Computed values

Calculations on Si<sub>0.8</sub>Ti<sub>0.2</sub>O<sub>2</sub> glass with r²SCAN+rVV10 (remark: a learned potential made the glass; the cells have voids) yield an average Born effective charge of O of -1.76 e, an average Born effective charge of Si of 3.43 e and an average Born effective charge of Ti of 3.92 e.
Calculations on La3CoGa2O9 (P-3m1) with r²SCAN+U (remark: has imaginary modes; without LO-TO splitting) yield a maximum zone-center phonon frequency (no LO-TO splitting) of 804 cm^-1.
Calculations on GaGeMo (Fdd2) with r²SCAN yield an optical absorption per unit volume of a small spherical particle in water between 400 and 700 nm of 9.1 μm²/μm³ and an optical absorption per unit volume of a small spherical particle in water between 700 and 1350 nm of 2.2 μm²/μm³.
With r²SCAN+rVV10, we obtain for a film of V<sub>3</sub>Sn(100) on CuBS<sub>2</sub>(101) (remark: this method failed a lab check: work of separation) a work of separation W<sub>sep</sub> of 2.53 J/m².
With r²SCAN, we obtain for CdGeTe<sub>4</sub>Tl<sub>2</sub> (I-42m) a volume per atom of 32.9 Å3/atom. Experimentally, it has a volume of 31.08 Å³/atom (175 K, diffraction).
With SevenNet-0 (machine-learned potential), we obtain for MoN<sub>2</sub>Zn (P6<sub>3</sub>/mmc) an E<sub>f</sub> of -0.22 eV atom⁻¹.
With HSE06 + spin-orbit coupling, we obtain for the junction between Al<sub>x</sub>Ga<sub>1−x</sub>As (x = 0.1875) and Al<sub>x</sub>Ga<sub>1−x</sub>As (x = 0.625) on GaAs(001) a conduction band discontinuity ΔE<sub>c</sub> (positive if higher in Al<sub>0.625</sub>Ga<sub>0.375</sub>As) of 0.167 eV, a valence band discontinuity ΔE<sub>v</sub> (positive if higher in Al<sub>0.1875</sub>Ga<sub>0.8125</sub>As) of 0.254 eV, a theoretical band gap E<sub>g</sub> of Al<sub>0.1875</sub>Ga<sub>0.8125</sub>As of 1.534 eV and a theoretical band gap E<sub>g</sub> of Al<sub>0.625</sub>Ga<sub>0.375</sub>As of 1.955 eV.
With r²SCAN with HSE06 band edges, we obtain for interstitial B in BaBPO5 (P3221) a (0/2-) charge transition level below the CBM of 2.67 eV and a (2-/3-) charge transition level below the CBM of 1.14 eV.